Computed values

compound	symmetry	system	measured	theory	remark	result
rhombohedral Al<sub>2</sub>O<sub>3</sub>(0001)/triclinic In<sub>4</sub>Sn<sub>3</sub>O<sub>12</sub>(001) heterointerface	-	-	-	r2SCAN+rVV10 with HSE06 band edges	-	band offset VBM(Al<sub>2</sub>O<sub>3</sub>) − VBM(In<sub>4</sub>Sn<sub>3</sub>O<sub>12</sub>) 1.63 eV; band offset CBM(Al<sub>2</sub>O<sub>3</sub>) − CBM(In<sub>4</sub>Sn<sub>3</sub>O<sub>12</sub>) 7.05 eV
Fe1 N1 Ni2 Pd1	P4/mmm, #123	point defect C<sub>N</sub>, 1 in 6	-	DFT-HSE06	-	electronic density of states near the Fermi level (within about 0.4 eV) 0.162 states/eV per atom; degree of spin polarisation around E<sub>F</sub> -34.54 %; net spin magnetic moment per cell 30.14 μB; maximum local spin moment 3.172 μB
Mg1 Mn1 O4	C222<sub>1</sub>, #20	-	-	r2SCAN+U	-	magnetization M 0.17 μ_B/atom
La2 Mg1 O8 Ru1 Sr2	P4/mmm, #123	-	-	DFT-r2SCAN	-	magnitude of the La quadrupole coupling constant 30.8 MHz; highest zero-field quadrupole resonance frequency of the La nuclei 6.61 MHz; Mg-site V<sub>zz</sub> 2.96 ×10²¹ V/m²; asymmetry parameter η of the Mg EFG tensor 0.11; magnitude of the Mg quadrupole coupling constant 14.2 MHz; highest zero-field quadrupole resonance frequency of the Mg nuclei 4.26 MHz
lutetium sesquiselenide (Lu<sub>2</sub>Se<sub>3</sub>)	P-3m1, #164	-	-	r2SCAN+SOC	-	E − E(R-3c) 49.24 meV per atom
Cu2 Ge1 Ti1	P4/mmm, #123	-	-	HSEsol	without LO-TO splitting	highest phonon wavenumber at q = 0 (without LO–TO splitting) 329 cm⁻¹
Ag2 Cu4 Ni1	R3m, #160	at 5 GPa	-	DFT-r2SCAN	-	magnetization M 0.06 μ_B/atom
CrB-type niobium monoboride	-	at 600 K	-	DFT-r2SCAN	-	median free path ℓ of the phonons that carry heat 190 nm; κ-weighted median phonon speed 4.0 km/s; τ<sub>median</sub> of heat-conducting phonons 45 ps
Ge1 Os1	P2<sub>1</sub>3, #198	-	-	DFT-HSE06	-	theoretical band gap 0.94 eV
Gd4 S12 Si3	R3c, #161	at 600 K	-	DFT-r2SCAN	-	phonon frequency below which 50% of the heat is carried 38 cm⁻¹; phonon frequency below which 90% of the heat is carried 133 cm⁻¹
ordered BeSn<sub>0.5</sub>Si<sub>0.5</sub>As<sub>2</sub>	I-4, #82	(110) surface plane, terminated by As over BeSi, from the bulk band edges	-	DFT-r2SCAN	-	conduction band minimum below the vacuum level 4.35 eV
Al2 Mg2 S2 Se3	P-3m1, #164	-	-	an optimally tuned hybrid (PBE-based)	-	tuned short-range Fock exchange fraction α 37.5 %; spatial spread of the Wannier orbital on which the hybrid functional is tuned 2.33 Å²
ordered BiOI<sub>0.25</sub>Cl<sub>0.75</sub>	P4mm, #99	-	BiOI0.25Cl0.75 (alloy, P4/nmm): band gap 2.24 eV (optical absorption edge)	DFT-HSE06	-	theoretical minimum vertical gap between the valence and conduction bands 3.00 eV; theoretical band gap with SOC 1.96 eV; theoretical minimum direct band gap with spin-orbit coupling 2.29 eV
copper indium disulfide (CuInS<sub>2</sub>)	-	thin film exposing the (010) face, about 8 Å thick (on the ordered crystal's own axes), with O for the outermost S	-	DFT-PBEsol	-	ionization energy 4.79 eV
Gd3CuSiS7	P63	-	-	DFT-r2SCAN	-	average second-order on-site IFC of Gd atoms 114 N/m; average second-order on-site IFC of Cu atoms 111 N/m; average second-order on-site IFC of Si atoms 310 N/m; average second-order on-site IFC of S atoms 140 N/m
beta-gallium monosulfide	P6<sub>3</sub>/mmc, #194	(0001) surface plane, terminated by S over Ga	-	r2SCAN+rVV10	-	energy per unit area to cleave the crystal 15.6 meV Å⁻²; half the trace of the surface stress tensor (tensile positive) 0.1 N/m
Ce1 Cl6 K1 Sr1	P-31c, #163	-	-	DFT-HSE06	-	magnitude of the largest Ce magnetic moment within atomic spheres 0.98 μB
Ag6 F1 S2	C2/m, #12	-	-	DFT-r2SCAN	-	real part ε<sub>1</sub> of the complex permittivity for 633 nm light 8.6; ε″(633 nm) 6.9
La5 Mg4 Sr1	P4/mmm, #123	-	-	DFT-r2SCAN	-	density of states at the Fermi level 0.80 per eV per atom
Fe1 Ni1 Pt3	C2/c, #15	-	-	r2SCAN+SOC	-	magnetocrystalline anisotropy constant 1.79 MJ/m³; magnetic anisotropy ΔE 0.39 meV per magnetic atom; anisotropy field 5.2 T; magnetic hardness parameter 1.72; upper bound on (BH)_max 151 kJ/m³; magnetization due to electron spin 0.87 T
Co2 In1 Zn1	Pmmm, #47	-	-	DFT-r2SCAN	-	nearest-neighbour bond length d(Co–Zn) 2.58 Å; nearest-neighbour bond length d(Co–In) 2.73 Å
anti-Ruddlesden-Popper Na<sub>4</sub>OI<sub>2</sub>	-	-	-	DFT-r2SCAN	-	√⟨u²⟩ per Cartesian component for Na at 298 K 0.148 Å; √⟨u²⟩ per Cartesian component for O at 298 K 0.113 Å; √⟨u²⟩ per Cartesian component for I at 298 K 0.137 Å
Cs3 Sc3 Te8 Zr1	R-3m, #166	-	-	r2SCAN+rVV10	-	E<sub>f</sub> -1.40 eV/atom
B-terminated CuAl2-structured W<sub>2</sub>B(001) with a Re(0001) overlayer	-	-	-	r2SCAN+rVV10	-	work of separation (WoS) 5.31 J/m²; effective work of adhesion min(W<sub>sep</sub>, 2γ_metal) 5.31 J/m²; wetting angle θ 49 deg; interlayer distance at the interface 1.48 Å